When MgBe2Cl6 in Fdd2 is calculated with a hybrid's calculation of manganese's light (HSE06 ΔSCF on r2SCAN+U's structure, scaled to measurement), the energy of Mn²⁺'s emission is 1.96 eV.
We ran a hybrid's calculation of manganese's light (HSE06 ΔSCF on r2SCAN+U's structure, scaled to measurement) on Cl2F2K2Zn in I4/mmm and found that its energy of Mn²⁺'s emission is 2.213 eV.
We ran a hybrid's calculation of manganese's light (HSE06 ΔSCF on r2SCAN+U's structure, scaled to measurement) on As2F4O4Sr3 in P2_1/c and found that its energy of Mn²⁺'s emission is 2.31 eV.
We ran a hybrid's calculation of manganese's light (HSE06 ΔSCF on r2SCAN+U's structure, scaled to measurement) on cubic perovskite potassium trifluoromagnesate and found that its energy of Mn²⁺'s emission is 2.145 eV.
We ran a hybrid's calculation of manganese's light (HSE06 ΔSCF on r2SCAN+U's structure, scaled to measurement) on MgSe (magnesium selenide) in I4/m (ion: Mn2+) and found that its energy of Mn²⁺'s emission is 1.78 eV.
We ran a hybrid's calculation of manganese's light (HSE06 ΔSCF on r2SCAN+U's structure, scaled to measurement) on zinc tantalum oxide (Zn4Ta2O9) in P-3c1 (ion: Mn2+) and found that its energy of Mn²⁺'s emission is 1.66 eV.
We ran a hybrid's calculation of manganese's light (HSE06 ΔSCF on r2SCAN+U's structure, scaled to measurement) on β-Al2Ca3N4 and found that its energy of Mn²⁺'s emission is 1.546 eV.